First-principles data

B2 RuHf by PET-OMAD-S (machine-learned potential) -> orientation-averaged linear thermal expansion coefficient α_L(300 K) 6.736 ×10⁻⁶ K⁻¹, Grüneisen coefficient at a temperature of 300 K 1.660, heat capacity C_p at room temperature 47.98 J/(mol K), standard entropy at 298.15 K 67.78 J/(mol K)
CaLaPt2In4 intermetallic in Amm2 by r2SCAN -> hull distance 1 meV/atom, energy of cohesion 4.23 eV/atom, N(E_F) 0.49 per eV per atom, bare linear specific-heat coefficient γ_b 9.28 mJ/(mol K²), calculated density 9.17 g/cm^3, formation energy with SOC -0.852 eV/atom
C49 titanium disilicide (TiSi2) by PBEsol+DMFT at 600 K with a fixed double counting -> proportion of states on the magnetic ions at the poorer edge of the DMFT band gap, defined as 0 if the gap is absent or set by a broad band 0.00 %, electronic heat capacity coefficient by DMFT 1.86 mJ/(mol K²) [experiment: TiSi2 (Fddd): Sommerfeld coefficient = 3.36 mJ/(mol K²) (from 1.6 to 22 K, from the heat capacity, on a single crystal)]
USeF in P-6m2 by r2SCAN -> hull distance 0.0 meV/atom, energy of cohesion 5.69 eV/atom, N(E_F) 0.10 per eV per atom, bare linear specific-heat coefficient γ_b 0.72 mJ/(mol K²), calculated density 9.14 g/cm^3, formation energy with SOC -2.683 eV/atom
scandium gallium antimonide (Sc10Ga3Sb3) in P-62m by r2SCAN -> hull distance 0.0 meV/atom, energy of cohesion 4.33 eV/atom, N(E_F) 0.56 per eV per atom, bare linear specific-heat coefficient γ_b 21.1 mJ/(mol K²), calculated density 4.85 g/cm^3, formation energy with SOC -0.806 eV/atom
FeCo6 intermetallic in C2/m by r2SCAN, harmonic, at constant volume -> isochoric heat capacity at 298 K from r2SCAN harmonic lattice dynamics 159.6 J/(mol K)
a-Al0.81Si0.19O1.595 by r2SCAN+rVV10 (remark: a learned potential made the glass) -> phonon entropy S_ph (T = 300 K) 1.58 k_B per atom, zero-point energy (ZPE) 94.2 meV/atom
Ca2MgIr4Ga3 intermetallic in P-4m2 by r2SCAN -> hull distance 30 meV/atom, energy of cohesion 4.88 eV/atom, N(E_F) 0.31 per eV per atom, bare linear specific-heat coefficient γ_b 7.3 mJ/(mol K²), calculated density 9.79 g/cm^3, formation energy with SOC -0.563 eV/atom
Heusler LiAg2Sn by r2SCAN -> hull distance 10 meV/atom, energy of cohesion 2.84 eV/atom, N(E_F) 0.23 per eV per atom, bare linear specific-heat coefficient γ_b 2.12 mJ/(mol K²), calculated density 7.82 g/cm^3, formation energy with SOC -0.192 eV/atom
zirconium titanium vanadium nitride (Zr2TiVN4) in R3m, (11-20) slab, 4.6 Å film by PBEsol+DMFT -> Sommerfeld coefficient 18.096 mJ/(mol K²)
barium uranium cadmium arsenide (Ba2UCd2As4) in C2/m by r2SCAN+rVV10 -> hull distance 0.0 meV/atom, energy of cohesion 3.82 eV/atom, N(E_F) 0.21 per eV per atom, bare linear specific-heat coefficient γ_b 4.32 mJ/(mol K²), calculated density 6.92 g/cm^3, formation energy with SOC -1.008 eV/atom
NbPtSe2Te2 in P-3m1 by PBEsol+DMFT -> Sommerfeld coefficient 8.430 mJ/(mol K²)
LaRuIrB2 in I-4m2 by PBEsol+DMFT -> Sommerfeld coefficient 2.630 mJ/(mol K²)
yttrium iridium silicide (Y4IrSi3) in Pmm2 by r2SCAN -> hull distance 43 meV/atom, energy of cohesion 5.60 eV/atom, N(E_F) 0.61 per eV per atom, bare linear specific-heat coefficient γ_b 11.44 mJ/(mol K²), calculated density 5.99 g/cm^3, formation energy with SOC -0.901 eV/atom
MnPd9In2 in P4/mmm by r2SCAN -> hull distance 22 meV/atom, energy of cohesion 4.18 eV/atom, N(E_F) 0.66 per eV per atom, bare linear specific-heat coefficient γ_b 18.6 mJ/(mol K²), calculated density 11.03 g/cm^3
Ca3Ga3TaSi2O14 in P321 by r2SCAN, harmonic, at constant volume -> isochoric heat capacity at 298 K from r2SCAN harmonic lattice dynamics 412 J/(mol K) [experiment: heat capacity = 450.6 J/(mol K) (single crystal, 300 K)]
a-Sb0.1Se0.9 by r2SCAN+rVV10 (remark: a learned potential made the glass) -> phonon entropy S_ph (T = 300 K) 5.45 k_B per atom, zero-point energy (ZPE) 23.3 meV/atom
YTi3Bi4 intermetallic in Fmmm by r2SCAN -> hull distance 0.0 meV/atom, energy of cohesion 3.89 eV/atom, N(E_F) 0.37 per eV per atom, bare linear specific-heat coefficient γ_b 7.04 mJ/(mol K²), calculated density 9.40 g/cm^3, formation energy with SOC -0.436 eV/atom
Ta4Mo intermetallic in C2/m by PBEsol+DMFT -> Sommerfeld coefficient 12.235 mJ/(mol K²)
CaGaSn2 intermetallic in P4/mmm by r2SCAN -> hull distance 114 meV/atom, energy of cohesion 3.19 eV/atom, N(E_F) 0.41 per eV per atom, bare linear specific-heat coefficient γ_b 3.84 mJ/(mol K²), calculated density 5.87 g/cm^3, formation energy with SOC -0.332 eV/atom
hafnium titanium germanide (HfTiGe) in Fmmm by PBEsol+DMFT -> Sommerfeld coefficient 8.322 mJ/(mol K²)
calcium iridium platinum germanide (Ca2Ir3PtGe4) in P-4m2 by r2SCAN -> hull distance 58 meV/atom, energy of cohesion 5.38 eV/atom, N(E_F) 0.54 per eV per atom, bare linear specific-heat coefficient γ_b 12.7 mJ/(mol K²), calculated density 10.5 g/cm^3, formation energy with SOC -0.694 eV/atom
hafnium tantalum nitride (Hf3TaN) in Pm-3m by PET-OMAD-S (machine-learned potential) -> lowest zone-center optical phonon frequency (negative if imaginary) 113.3 cm⁻¹, orientation-averaged linear thermal expansion coefficient α_L(300 K) 7.399 ×10⁻⁶ K⁻¹, Grüneisen coefficient at a temperature of 300 K 1.614, heat capacity C_p at room temperature 112.50 J/(mol K), standard entropy at 298.15 K 172.75 J/(mol K)
Sr3SeTe2 in P-3m1 by PET-OMAD-S (machine-learned potential) -> standard entropy at 298.15 K 267.00 J/(mol K)